DFT results

r2SCAN predicts that tetragonal FNa5O16Si4Tm4 (space group I-4, No. 82) (remark: signs depend on the cell's orientation) has a piezo constant e14 of -0.07 C/m2, a piezo constant e15 of -0.01 C/m2, a piezo constant e31 of -0.35 C/m2 and a piezo constant e36 of -0.05 C/m2. r2SCAN predicts that triclinic PtRuU4 (space group P1, No. 1) has a U 6d partial density of states at the Fermi level per eV per U atom of 0.34, a U 5f partial density of states at the Fermi level per eV per U atom of 1.58, a Ru 4d partial density of states at the Fermi level per eV per Ru atom of 0.31 and a Pt 5d partial density of states at the Fermi level per eV per Pt atom of 0.19. r2SCAN+rVV10 gives monoclinic CaIn3La2Te6 (space group C2/m, No. 12) a 5d orbital population per La atom (occupied states) of 1.9, a 4f orbital population per La atom (occupied states) of 0.2, a centroid of the occupied La 4f PDOS (EF = 0) of -1.61 eV, a 5s orbital population per In atom (occupied states) of 1.8, a centroid of the occupied In 5s PDOS (EF = 0) of -3.34 eV and a 5p orbital population per In atom (occupied states) of 1.2. r2SCAN + SOC gives hexagonal B2Fe13La3 (space group P6/mmm, No. 191) a magnetocrystalline anisotropy K of -1.74 MJ/m³, a MCA energy of -0.22 meV per magnetic atom and a total spin magnetisation (μ₀M_spin) of 1.30 T. r2SCAN+rVV10 predicts that triclinic BiCsNa (space group P-1, No. 2) has a Bader partial charge averaged over Cs sites of 0.65 e, a Bader partial charge averaged over Na sites of 0.78 e and a Bader partial charge averaged over Bi sites of -1.42 e. r2SCAN+rVV10 predicts that a-As–S (42 at.% As and 58 at.% S) (remark: a learned potential made the glass; this method failed its lab check; its conductivities tend to be low) has an Allen–Feldman κ at 600 K of 0.188 W m-1 K-1. r2SCAN gives monoclinic CaO9Sr2Ti3 (space group Pm, No. 6) a volume per atom of 11.7 Å3/atom. revPBE+D3 predicts that chalcopyrite copper iron disulfide (remark: D3 may have made this false) has a volume per atom of 16.8 Å3/atom. Experiment gives it a volume of 18.22 Å³/atom (diffraction). r2SCAN+U gives Ca2CoAlO5 (space group P1) an electron band mass of 2.20 m0. r2SCAN+rVV10 predicts that amorphous Al74Y15Ti11 oxide (remark: a learned potential made the glass) has a Cahill minimum lattice thermal conductivity at room temperature of 1.3 W m-1 K-1, a Cahill-Pohl minimum thermal conductivity at high temperature of 1.6 W m-1 K-1, a longitudinal sound velocity of 7.12 km s⁻¹ and a vT of 3.85 km s⁻¹. r2SCAN gives Ti4RhN2 (space group Cmcm) a bare conduction-electron plasma energy Ep of 3.16 eV, a lowest of the three principal unscreened plasma energies of 2.03 eV, a position of the lowest plasmon resonance of 11.74 eV, a negative of the ratio of the real to the imaginary part of the permittivity at 633 nm of 0.17, a fraction of incident sunlight absorbed by an opaque specimen of 42 % and a visible light transmittance of a 10 nm film of 26 %. r2SCAN predicts that NbCo3Al2 (space group P4/mmm) has a minimum Co–Al interatomic distance of 2.47 Å and a minimum Nb–Co interatomic distance of 2.67 Å. r2SCAN gives a C40 HfSn2(11-21) slab (remark: on (11−21), next to Hf) a DFT-r2SCAN reaction barrier for NH3 dissociation from the adsorbed molecular precursor of 1.10 eV, a final-state energy for NH3 dissociation onto adjacent sites (r2SCAN) of -1.44 eV and a transition-state energy ETS for dissociative adsorption of NH3 (r²SCAN) of -0.268 eV. r2SCAN gives orthorhombic AgAs2GaK2 (space group Ibam, No. 72) an ε∞ (r2SCAN) of 8.64. r2SCAN predicts that a disordered solid solution of Gd0.25Y0.75AlO3 (space group Pnma, No. 62) has an average gadolinium–oxygen nearest-neighbour (NN) separation of 2.43 Å and an average yttrium–oxygen nearest-neighbour (NN) separation of 2.41 Å. HSE06 gives triclinic I4LiV (space group P-1, No. 2) a calculated E_gap of 1.38 eV. r2SCAN predicts that cubic Lu3Ni6Si2 (space group Im-3m, No. 229) has a formation enthalpy of -0.69 eV atom⁻¹. r2SCAN+rVV10 gives monoclinic As2BCs3 (space group C2/c, No. 15) an electron effective mass me* at 13° to [10−1] of 0.44 m0, an electron effective mass me* at 13° to [101] of 0.64 m0 and an electron mass parallel to the b-axis of 1.2 m0. r2SCAN gives triclinic Lu3O12Y5 (space group P1, No. 1) an ε_inf of 3.79, an ε_ionic of 9.00, a refractive index (RI) of 1.95, a birefringence Δn of 0.002, an electronic zero-frequency reflectivity R(0) of 0.103 and an αel of 33.4 Å³ per formula unit. HSE06 + SOC predicts that monoclinic bismuth disulfide (space group P2_1, No. 4) has an intrinsic conductivity per unit relaxation time (σ/τ) at T = 600 K of 0.00053 ×10¹⁸ per Ω m s and an intrinsic conductivity per unit relaxation time (σ/τ) at T = 900 K of 0.023 ×10¹⁸ per Ω m s. r2SCAN predicts that Zn2Sn2As3Sb (space group C2) (-1.6% biaxial strain in the (001) plane) has a lattice parameter along the a axis of 13.17 Å, a b of 5.880 Å, a length of lattice vector c of 6.046 Å, a mass density of 5.651 g/cm^3, a mean nearest-neighbour distance of 2.510 Å and a shortest Zn–neighbor distance in the first coordination shell of 2.453 Å. r2SCAN+rVV10 predicts that In2Si2O7(110) (C2/m) covered by TiAl(001) (P4/mmm) (remark: this method failed a lab check: work of separation) has an ideal work of separation (W_sep) of 3.27 J/m2. r2SCAN+rVV10 gives P63/mmc Nb2AlC(0001) on P4/nmm SnO(001) (remark: this method failed a lab check: work of separation) an ideal work of separation (W_sep) of 1.87 J/m2. r2SCAN gives KAgHfS3 (space group P21/m) a C46 of 6.0 GPa.